ScAlN2 (space group P4/mmm, No. 123), (110) surface, 4.3 Å film by SCAN → calculated minimum direct band gap 1.393 eV
Ga5As2Sb3 (space group Imm2, No. 44), (100) surface, 8.4 Å film by HSEsol → calculated minimum direct band gap 1.315 eV
YSc4InN6 (space group Cm), +2.4% shear strain between [010] and [001] by GGA-PBEsol → calculated minimum direct band gap 0.937 eV
GaAl2N3 (space group I4/mmm, No. 139), -0.75% biaxial strain in the (100) plane by PBE0@PBE → calculated minimum direct band gap 5.574 eV [experimental value: GaAl2N3 (alloy, P63mc): band gap 4.87 eV (film, optical transmittance and reflectance)]
rutile-type SiO2, +2.25% shear strain between [110] and [001] by r²SCAN → calculated minimum direct band gap 6.045 eV [experimental value: unstrained SiO2 (P42/mnm): optical gap 8.75 eV (single crystal, 290 K, optical absorption threshold)]
Al3P2N (space group Imm2, No. 44) by HSE06@PBE → calculated minimum direct band gap 1.074 eV
wurtzite ZnS (space group P63mc), at 7.5 GPa by PBE+D3 → calculated minimum direct band gap 2.634 eV [experimental value: ZnS (2H, P63mc) at ambient pressure: band gap 3.91 eV (2 K, gap at Gamma)]
GaSe (space group I4/mcm), +1.2% uniaxial strain along [110] by TASK → calculated minimum direct band gap 0.650 eV [experimental value: unstrained GaSe (P-6m2): smallest direct gap 2.13 eV (10 K, quoted from Cingolani 1988)]